Calculated properties

Within r2SCAN meta-GGA, Zr₂Pt₂InSb (I-42d) is found to have a hole Frohlich coupling of 0.303, a hole polaron binding of 7.4 meV and a mean longitudinal polar phonon of 24 meV. As measured, BaTe (Fm-3m) has a = 6.99 Å (powder, X-ray diffraction) and a density of 5.13 g/cm³ (298 K). rock salt BaTe was studied in r2SCAN meta-GGA, where its lattice constant a equals 7.062 Å, its density equals 4.995 g/cm³, its mean distance to the nearest neighbour equals 3.531 Å and its mean distance from Ba to its 6 nearest neighbours equals 3.531 Å. Within r2SCAN+U+rVV10, Cs3Mo2Br9 (P63/mmc) is found to have an electron effective mass of 2.80 m_e. Within r2SCAN meta-GGA, Y₃Pt₂AuZn₃ (P-62m) is found to have a computed band gap with spin-orbit coupling of 0.00 eV.